First-principles data

formula; functional; calculated direct band gap [eV]; lab value
wurtzite BN; PBE0; 10.73; BN (hexagonal (layered), P63/mmc): smallest direct gap = 6.42 eV (film, 300 K, photocurrent excitation spectroscopy)